C2HfTa [R-3m, no. 166] / r2SCAN+rVV10 / volume: 12 Å³ per atom
Rb3NdAc2S6 [C2/m] / r2SCAN+rVV10 / volume: 31 Å³ per atom
Ga2LaPdSi [I4mm, no. 107] / PET-OMat-S (machine-learned potential) / volume: 20 Å³ per atom
AmO6Ra2Sn [Fm-3m, no. 225] / r2SCAN / volume: 16 Å³ per atom
A15 Cr3Pt [Pm-3n] / MS-B86bl / volume: 12 Å³ per atom [expt.: volume 13.08 Å³/atom (diffraction)]
BaCa2Cl8Sr [P2/m, no. 10] / r2SCAN+rVV10 / volume: 31 Å³ per atom
C2N2S2Se [Pnma] / r2SCAN+D4 / volume: 19 Å³ per atom [expt.: volume 20.39 Å³/atom (diffraction)]
NaNbS3 [Amm2] / PBEsol / volume: 22 Å³ per atom
Cl14Mn3Rb6 [P3, no. 143] / r2SCAN+U+rVV10 / volume: 32 Å³ per atom
Ag5Au6 [Immm, no. 71] / MACE-MPA-0 (machine-learned potential) / volume: 19 Å³ per atom
In2Pd2Sc [R-3m, no. 166] / r2SCAN / volume: 19 Å³ per atom
LuMgNO [P4/mmm, no. 123], (110) biaxial strain, ε = +3% / r2SCAN / volume: 12 Å³ per atom
AuCuLiPSe4 [I-4, no. 82] / HSE06 / volume: 22 Å³ per atom
AuPt2 [C2/m, no. 12] / PBEsol / volume: 16 Å³ per atom
CaCu6Ga3O21Sr6Y2 [Cc, no. 9] / r2SCAN / volume: 13 Å³ per atom
O4PoRa2 [I4/mmm, no. 139] / r2SCAN / volume: 20 Å³ per atom
SnSe [R-3m] / r2SCAN+rVV10 / volume: 29 Å³ per atom [expt.: SnSe (Fm-3m): volume 27.27 Å³/atom (diffraction)]
CuHf2Si3 [Cmcm, no. 63] / r2SCAN / volume: 16 Å³ per atom
Ge2Ir3Ni3Si [P-62m, no. 189] / MACE-MPA-0 (machine-learned potential) / volume: 13 Å³ per atom
RbSe2Y [R-3m, no. 166] / r2SCAN+rVV10 / volume: 30 Å³ per atom
Cu3In2O6Sc [C2/m, no. 12] / HSE06 / volume: 13 Å³ per atom
Ag6AsPS6 [R3, no. 146] / rSCAN / volume: 21 Å³ per atom
C4MoTaV2 [R3m, no. 160] / HISS / volume: 10 Å³ per atom
Ba6Pt2Rh [Pnnm, no. 58] / r2SCAN / volume: 43 Å³ per atom
AgNiRuTa [Pmmm, no. 47] / MACE-MPA-0 (machine-learned potential) / volume: 15 Å³ per atom
O8P2SnSr [C2/m, no. 12] / r2SCAN / volume: 13 Å³ per atom [expt.: O8P2SnSr (C2/c): volume 13.23 Å³/atom (293 K, diffraction)]
K4O12Ta3U [Im-3m, no. 229] / r2SCAN+U / volume: 14 Å³ per atom
Sc3In2Ga [P4/mmm] / r2SCAN+D3(BJ)-ATM+SOC / volume: 21 Å³ per atom
InTiVBr6 [C2] / r2SCAN+U+rVV10 / volume: 31 Å³ per atom
RuNiCu2Al4 [Pmmm] / PBEsol / volume: 13 Å³ per atom
Co3CuNb8 [C222, no. 21] / r2SCAN / volume: 16 Å³ per atom
Hf2S3 [C2/m, no. 12] / LDA / volume: 19 Å³ per atom